Q: What does DFT-PBEsol give for Ta4AuC2Sb (space group P-6m2, no. 187) (constrained to the Ta4AuC2As lattice)?
A: The density of states within about 0.2 eV of the Fermi level is 0.264 states/eV per atom.

Task: estimate the DFT-PBEsol result for La2CoFeSi4 (space group Amm2, no. 38).
Answer: density of states within about 0.2 eV of the Fermi level 0.510 states/eV per atom

Task: estimate the v2-sregTM result for CrPt3 (space group P63/mmc, no. 194).
Answer: density of states within about 0.2 eV of the Fermi level 1.518 states/eV per atom, spin polarisation near the Fermi level 51.56 % and largest spin moment on one atom 2.642 μB
When CrPt3 (Pm-3m) is measured, the ordered moment is 2.88 μB (for Cr, polarized neutron diffraction).

Q: What does DFT-r2SCAN give for Ru3Ni (space group I4/mmm) (at 2 GPa)?
A: The density of states within about 0.2 eV of the Fermi level is 1.319 states/eV per atom and the mean Fermi velocity is 3.434 10⁵ m/s.

Task: estimate the DFT-r2SCAN result for Pb3BeN2O (space group P4/mmm).
Answer: density of states within about 0.2 eV of the Fermi level 0.220 states/eV per atom

Q: What does MS-PBEl give for Pd3Al5 (space group Pmmm) (on the lattice of Ag3Al5)?
A: The density of states within about 0.2 eV of the Fermi level is 0.352 states/eV per atom.

Q: What does DFT-r2SCAN give for a (101) slab of Y4ScS4 (space group I4/m, no. 87) (9.1 Å thick layer)?
A: The density of states within about 0.2 eV of the Fermi level is 0.640 states/eV per atom.

Task: estimate the DFT (LDA) result for Cu3Al4 (space group R-3m, no. 166).
Answer: density of states within about 0.2 eV of the Fermi level 0.329 states/eV per atom

Task: estimate the optB88-vdW result for Zn2RhCu (space group P4mm).
Answer: density of states within about 0.2 eV of the Fermi level 0.435 states/eV per atom and mean Fermi velocity 5.230 10⁵ m/s

Task: estimate the BLYP result for SrPdCu4 (space group P-6m2) (+1.5% biaxial strain in the (0001) plane) (remark: doubtful: the k-mesh, or the interpolation on it, may be too coarse).
Answer: density of states within about 0.2 eV of the Fermi level 0.292 states/eV per atom

Q: What does HSE03 give for a (001) slab of RuRh5Al6 (space group Immm, no. 71) (6.3 Å thick layer) (remark: doubtful)?
A: The density of states within about 0.2 eV of the Fermi level is 0.292 states/eV per atom.

Q: What does DFT-HSE06 give for Ti4TaMo3Al2 (space group P4mm)?
A: The density of states within about 0.2 eV of the Fermi level is 0.566 states/eV per atom.